formula; symmetry; system; theory; remark; result; measured
La2PdPt3As4; P-4m2; -; r²SCAN; -; "mean La Bader volume 21.3 Å³; mean Pd Bader volume 18.6 Å³; mean Pt Bader volume 21.6 Å³; mean As Bader volume 17.9 Å³"; -
Sr3SiO; Pnma; -; r2SCAN+rVV10; -; "stiffness coefficient c11 96.3 GPa; stiffness coefficient c12 20.7 GPa; stiffness coefficient c13 31.5 GPa; stiffness coefficient c22 104 GPa; stiffness coefficient c23 30.9 GPa; stiffness coefficient c33 101 GPa"; -
Al2BAs3; I-4m2; -0.75% biaxial strain in the (001) plane; HSE; -; computed energy band gap 1.57 eV; -
YRhBi2; P4/nmm; -; r2SCAN+rVV10; -; "energy width ΔE of the hyperbolic window 0.00 eV; mean imaginary part of the interband dielectric function from 800 to 2500 nm 41"; -
Na2Cu2NpTe4; P-1; -; r2SCAN+rVV10; -; largest spin magnetic moment in an atom-centered sphere 3.37 μ_B; -
NaP15; P-1; P-site As, site 2i at 0.11 0.91 0.35, in the growth that favours it most; r2SCAN+rVV10 with HSE06 band edges; -; "formation energy E_f of the defect with charge +2 for a Fermi level at the top of the valence band 0.59 eV; formation energy E_f of the defect with charge +1 for a Fermi level at the top of the valence band 0.11 eV; formation energy E_f of the defect with charge 0 for a Fermi level at the top of the valence band 0.04 eV"; -
RbUO3I; P21/m; -; r2SCAN+rVV10; -; "Rb 4p PDOS per atom integrated over occupied states 6.0; occupied Rb 4p band center relative to the valence band maximum -9.47 eV; U 6d PDOS per atom integrated over occupied states 1.8; occupied U 6d band center relative to the valence band maximum -3.91 eV; U 5f PDOS per atom integrated over occupied states 2.6; occupied U 5f band center relative to the valence band maximum -2.48 eV"; -
In2Al6As6BiSb; Cm; -; r²SCAN; -; avg. distance from In to its 4 NNs 2.615 angstrom; -
Ta3Rh; Pm-3n; -; r²SCAN; -; "electron-phonon coupling constant λ 0.279; mean free path le of conduction electrons at room temperature 8.571 nm"; -
Ag4Au2Sn; C2/m; -; r²SCAN; -; DOS at EF 0.21 per eV per atom; -
calcium pyroniobate; Cmc21; -; r²SCAN; -; incompressibility K 109 GPa; -
YTa3N6; Ia-3; -; r²SCAN; -; mean atomic volume 12.4 Å³/atom; -
cotunnite-type lead bromide; -; -; r2SCAN+rVV10; -; mean atomic volume 30.2 Å³/atom; volume 30.34 Å³/atom (diffraction)
β-Sr2GeN2; -; -; r2SCAN+SOC; The undoped crystal's own electrons and holes change the coefficient by 10 μV/K or more up to 10²⁰ per cm³ at 300 K, up to 10²⁰ at 600 K and up to 10²⁰ at 900 K, and the second set's often at heavier doping and lower temperature too. Those values, of which some even have their sign reversed, hang on the overlap, and on giving electrons and holes the same relaxation time. r2SCAN can close a real gap. HSE06 gives these bands a gap of 0.01 eV; "equilibrium electron-hole pair density of the undoped crystal at room temperature 3.7e+19 per cm³; equilibrium electron-hole pair density of the undoped crystal at 600 K 9.1e+19 per cm³; equilibrium electron-hole pair density of the undoped crystal at 900 K 1.6e+20 per cm³"; -
tantalum dioxybromide; Cmcm; -; HSE; -; E_f -2.39 eV/atom; -
LaFeAsO; P4/nmm; -; r2SCAN and PBEsol+U; -; highest LO frequency of the IR-active modes 527 cm^-1; -
Ca2La2Pd15; R-3m; -; r²SCAN; -; "nearest-neighbour Pd–Pd distance 2.63 angstrom; closest Ca–Pd contact distance 2.80 angstrom; closest La–Pd contact distance 3.19 angstrom"; -
(CS2)(S12); R-3m; -; r2SCAN+rVV10; -; "closest C–S contact distance 1.55 angstrom; nearest-neighbour S–S distance 2.06 angstrom"; -
MgPH; P21/m; -; HSE06 with spin-orbit coupling where it matters, averaged at 300 K, over all directions; -; average effective mass of holes with the HSE06 hybrid functional 0.84 m0; -
CsLiZnTe2; I-4m2; -; LDA; -; computed energy band gap 1.45 eV; -
BaHfBi2; R-3m; -; r2SCAN+rVV10; -; "plasma frequency 2.17 eV; √⟨v_F²⟩ 5.83 ×10⁵ m/s; interconnect figure of merit ρλ 62.7 ×10⁻¹⁶ Ω m²; lowest free-carrier plasma energy 1.93 eV; max. plasma freq. 2.28 eV; best-axis ρλ 57.6 ×10⁻¹⁶ Ω m²"; -
Rb2Zr(IO3)6; R-3; at 300 K; r²SCAN; -; "κ_lat (a axis) 1.1 W/(m K); κ_lat (b axis) 1.1 W/(m K); κph ∥ c 1.1 W/(m K)"; -
anti-CdCl2-type cesium oxide; -; -; r2SCAN+rVV10; -; "√⟨u²⟩ per Cartesian component for Cs at 0 K 0.050 angstrom; √⟨u²⟩ per Cartesian component for O at 0 K 0.082 angstrom"; -
Ba2PtAgN; P4/mmm; -; r2SCAN+rVV10; -; "closest Pt–N contact distance 1.91 angstrom; closest Ba–N contact distance 2.87 angstrom; closest Ba–Ag contact distance 3.45 angstrom"; -